Task: estimate the r2SCAN with HSE06 band edges result for the O<sub>i</sub> defect in monoclinic Sr<sub>2</sub>Ge<sub>3</sub>O<sub>8</sub> (space group C2/m).
Answer: ZPL (h⁺ capture at q = -2) 2.71 eV, structural relaxation energy after a defect of charge -2 captures a hole 1.20 eV and luminescence band maximum for radiative capture of a hole by the defect with charge -2 1.51 eV

Task: estimate the r2SCAN + SOC result for Hg2CdSe3 (space group Cc) (remark: The undoped crystal's own electrons and holes change the coefficient by 10 μV/K or more up to 10¹⁹ per cm³ at 300 K, up to 10²⁰ at 600 K and up to 10²⁰ at 900 K, and the second set's often at heavier doping and lower temperature too. Those values, of which some even have their sign reversed, hang on the gap, and on giving electrons and holes the same relaxation time. r2SCAN can close a real gap).
Answer: intrinsic thermopower at 300 K -70 uV/K, intrinsic thermopower at 600 K -64 uV/K and intrinsic thermopower at 900 K -58 uV/K

Task: estimate the r2SCAN+U result for orthorhombic iron oxyfluoride (space group Pmc2<sub>1</sub>).
Answer: effective density of states for holes at T = 300 K 9e+19 cm⁻³, energy separation to the next valence band of the same spin 0.00 eV and energy separation between the spin-up and spin-down valence-band maxima 0.09 eV

Q: What does LDA give for rhombohedral KNa<sub>2</sub>Au<sub>3</sub>As<sub>2</sub> (space group R-3m)?
A: The atomic volume is 22 Å3/atom.

Q: What does r²SCAN give for cubic Gd<sub>4</sub>CoCd (space group F-43m)?
A: The d(log moment)/d(log volume) is 0.27 and the bulk modulus is 49.8 GPa.

Q: What does r²SCAN give for rhombohedral Sr<sub>2</sub>EuSbO<sub>6</sub> (space group R-3)?
A: The conduction-band density-of-states effective mass is 4.7 m0, the effective density of states for electrons at T = 300 K is 2.6e+20 cm⁻³, the energy difference from the first conduction band to the next with the same spin is 3.67 eV, the separation between the spin-up and spin-down conduction band minima is 3.43 eV, the effective mass of a hole (m*<sub>h</sub>) is 3.4 m0 and the hole DOS effective mass is 4.4 m0.

Task: estimate the r²SCAN result for Ca2AuN (space group #63).
Answer: calculated E<sub>g</sub> 0.0 eV

As measured, InBO3 (R-3c) has a bulk modulus of 158 GPa (synchrotron powder XRD in a diamond anvil cell at room temperature).
Q: What does r²SCAN give for calcite-type indium borate?
A: The bulk modulus K is 174 GPa.

Task: estimate the r2SCAN+U result for trigonal NiRuSbO<sub>6</sub> (space group P-31c) (temp. 600 K).
Answer: cubic-to-harmonic force ratio in percent at classical thermal displacements 18, four-phonon percentage of the total scattering rate of heat-carrying phonons 9 and percent of lattice heat conduction due to interband phonon tunneling 8

Task: estimate the r²SCAN result for hexagonal BaPd<sub>3</sub>Ga<sub>2</sub> (space group P6/mmm).
Answer: average QTAIM charge of Ba 1.27 e, average QTAIM charge of Pd -0.62 e and average QTAIM charge of Ga 0.29 e

Q: What does r2SCAN+D3(BJ)-ATM give for rock-salt ZrN (space group Fm-3m)?
A: The electronic DOS in a window of about ±0.4 eV centered on the Fermi energy is 0.319 states/eV per atom.

Q: What does r²SCAN give for the (111) surface of RhSi2 (space group Fm-3m)?
A: The work function φ is 5.1 eV.